Simulation summary

We ran r²SCAN on La4Si2Sb (space group I-42d) and found that its modulus of rigidity (G) is 28.2 GPa, its modulus of elasticity in tension is 71.8 GPa, its Poisson's ratio is 0.27, its volumetric mass density is 5.73 g/cc, its bulk modulus (K) is 52.8 GPa and its A^U is 0.17.

We ran r²SCAN on the nickel chromium selenide Ni₂CrSe₄ (space group Imma) and found that its density of states at the Fermi level is 0.40 per eV per atom.

We ran r²SCAN on the manganese palladium silicide MnPdSi (space group P6̄2m) (remark: metallic, and in good metals electrons carry most of the heat) and found that its B/G is 2.10, its vl is 5.64 km/s, its transverse wave speed cT is 3.05 km/s, its average sound velocity is 3.40 km/s, its TD is 417 K and its theoretical minimum κL is 1.1 W m⁻¹ K⁻¹.

When the hafnium niobium tantalum carbide HfNb₂Ta₆C₆ (space group Immm) is calculated with AM05, the average DOS within approximately ±0.4 eV of the Fermi level is 0.427 states/eV per atom.

When SrAuSn intermetallic (space group C2/m) is calculated with r²SCAN, the Sr 4d partial density of states at the Fermi level per eV per Sr atom is 0.39, the Au 5d partial density of states at the Fermi level per eV per Au atom is 0.079, the Sn 5s partial density of states at the Fermi level per eV per Sn atom is 0.033 and the Sn 5p partial density of states at the Fermi level per eV per Sn atom is 0.54.

When an arsenic interstitial in calcium tin arsenide Ca₅Sn₂As₆ (space group Pbam) (at the allowed chemical potentials that minimize its formation energy) is calculated with r²SCAN+rVV10 with HSE06 band edges, the formation energy at the VBM for charge state +1 is 1.58 eV, the formation energy at the VBM for charge state 0 is 1.50 eV and the formation energy at the VBM for charge state -1 is 1.63 eV.

When the potassium zinc phosphide KZnP (space group P6₃/mmc) (temperature: 300 K) is calculated with r²SCAN, the cutoff frequency for 50% of the phonon heat transport is 81 cm-1 and the cutoff frequency for 90% of the phonon heat transport is 153 cm-1.

When α-Na₂S₂ is calculated with r²SCAN, the m* of holes parallel to the (001) plane is 2.3 m₀ and the effective mass of holes in the c direction is 0.73 m₀.

We ran r²SCAN on Co₃Ni₈ intermetallic (space group C2/m) (remark: metallic, and in good metals electrons carry most of the heat) and found that its B/G is 2.17, its vl is 6.22 km/s, its transverse wave speed cT is 3.32 km/s, its average sound velocity is 3.71 km/s, its TD is 504 K and its theoretical minimum κL is 1.5 W m⁻¹ K⁻¹.

We ran PBEsol on BaZnAuGa₂ intermetallic (space group Imm2) and found that its vL (polycrystal) is 3.536 km/s, its transverse acoustic velocity vT in polycrystalline form is 1.873 km/s and its Debye temperature (elastic) is 223.3 K.

We ran r²SCAN+rVV10 on ordered W₀.₅Mo₀.₅TeSe (space group P6̄m2) and found that its conduction-band density-of-states effective mass is 1.5 m₀, its 300 K effective density of conduction-band states NC is 4.8e+19 cm^-3, its energy separation to the next conduction band is 0.67 eV, its effective hole mass is 1.3 m₀, its valence-band density-of-states effective mass is 2.5 m₀ and its effective density of states at the valence band edge at room temperature is 9.8e+19 cm^-3.

We ran r²SCAN on the yttrium platinum arsenide Y₅Pt₂As (space group I4/mcm) and found that its ρλ along the worst axis is 32.8 ×10⁻¹⁶ Ω m².

We ran r²SCAN on the lead selenide PbSe (space group P2₁/m) (P = 1.5 GPa) (remark: doubtful) and found that its static dielectric constant κ is 37. As measured, PbSe (rock-salt, Fm-3m) at ambient pressure has a static permittivity of 227.

When C54 TiGe₂ (space group Fddd) is calculated with PBEsol, the net spin moment is 0.0 Bohr magnetons per atom.

When KNdO2 (space group R-3m) is calculated with r²SCAN, the modulus of rigidity (G) is 46 GPa and the modulus of elasticity in tension is 115 GPa.

When NaBi3O4Cl2 (space group Amm2) is calculated with r²SCAN, the ⟨q_Bader⟩(Na) is 0.89 e, the ⟨q_Bader⟩(Bi) is 1.89 e, the ⟨q_Bader⟩(O) is -1.25 e and the ⟨q_Bader⟩(Cl) is -0.79 e.

When the strontium magnesium tin nitride SrMg₃SnN₄ (space group Cm) (+2.25% equibiaxial strain in (001), other strain components zero) is calculated with evGW@r²SCAN, the calculated smallest direct gap is 2.352 eV.

When the calcium palladium nitride Ca₄Pd₂N (space group I4/mmm) is calculated with r²SCAN, the EFG tensor eigenvalue Vzz for N is 1.99 ×10²¹ V/m², the N quadrupolar asymmetry parameter ηQ is 0.00, the magnitude of the N quadrupole coupling constant is 0.984 MHz and the highest pure quadrupole resonance frequency of nitrogen is 0.738 MHz.

We ran r²SCAN+U on CrYbTeO₆ (space group P3̄1c) and found that its mean atomic volume is 12 Å³/atom.

When a fluorine substitutional on oxygen in cobalt niobium oxide CoNbO₄ (space group C2/m) (4i site at (0.14, 0, 0.03), in equilibrium with the host's decomposition products) is calculated with r²SCAN with HSE06 band edges (remark: further charges may be stable), the formation energy at the VBM for charge state +1 is -1.16 eV.

We ran r²SCAN+rVV10 on the copper zirconium telluride CuZr₂Te₄ (space group Fd3̄m) and found that its mean atomic volume is 28 Å³/atom.

When Os(0001)/CaO(001) is calculated with r²SCAN+rVV10 with HSE06 band edges, the Ec − EF at the interface is 2.77 eV.

When tetragonal zircon BiVO4 (space group I41/amd) is calculated with MACE-MPA-0 (machine-learned potential), the mean atomic volume is 15 Å³/atom. Measurements on BiVO4 (I41/amd) find a volume of 14.63 Å³/atom (diffraction).

We ran r²SCAN on AgZn₂Ga₄ intermetallic (space group P1) and found that its plasma frequency ωp is 5.32 eV, its rms Fermi velocity ⟨v_F²⟩^(1/2) is 8.01 ×10⁵ m/s, its product of electrical resistivity ρ and carrier mean free path λ is 14.9 ×10⁻¹⁶ Ω m², its minimum unscreened plasma frequency is 4.44 eV, its maximum plasma energy ħω_p is 6.13 eV and its product of bulk resistivity and mean free path (ρ0λ) along the optimal axis is 11.6 ×10⁻¹⁶ Ω m².

We ran r²SCAN on GdOsB2 (space group Pnma) and found that its μ_0M_s is 1.59 T and its spin polarization at EF is -4 %.

When a lithium substitutional on strontium in α-SrSiO₃ (space group C2/c) (Wyckoff site 8f, x = 0.09, y = 0.24, z = 0.5) is calculated with DD-RSH-CAM (remark: further charges may be stable), the (0/-) CTL above the VBM is 2.90 eV and the (0/-) CTL below the CBM is 6.04 eV.

When the cesium palladium platinum selenide Cs₂Pd₂PtSe₄ (space group Fmmm) (biaxially strained by +1.5% in the (010) plane) is calculated with PBEsol, the wavenumber of the lowest-lying optical phonon at the Brillouin zone centre (negative if imaginary) is 42.18 cm-1.

When trigonal Se (space group P3121) (+2% uniaxial strain along [0001]) is calculated with r²SCAN+rVV10, the E_strained − E_unstrained is 2.028 meV atom⁻¹ and the σ_uniaxial (tensile > 0) is 1.239 GPa.

We ran MN15-L on ZnGa₂GeO₆ (space group R3) and found that its mh* (harmonic average over directions) is 1.865 m₀.

We ran r²SCAN with HSE06 band edges on a magnesium substitutional on yttrium in Gd2S3-type Y₂O₃ (multiplicity 4, Wyckoff letter c, fractional position 0.18, 0.25, 0.2) and found that its (0/-) CTL above the VBM is 0.79 eV and its (0/-) CTL below the CBM is 3.49 eV.

When NiV(PO4)2 (space group P21/m) is calculated with r²SCAN+U, the modulus of rigidity (G) is 57.6 GPa, the modulus of elasticity in tension is 137 GPa, the Poisson's ratio is 0.19, the volumetric mass density is 3.73 g/cc, the bulk modulus (K) is 70.2 GPa and the A^U is 0.30.

When the lanthanum magnesium titanium oxide La₂MgTiO₆ (space group R3̄) is calculated with r²SCAN, the mean atomic volume is 12 Å³/atom. As measured, La2MgTiO6 (P21/c) has a volume of 12.10 Å³/atom (diffraction).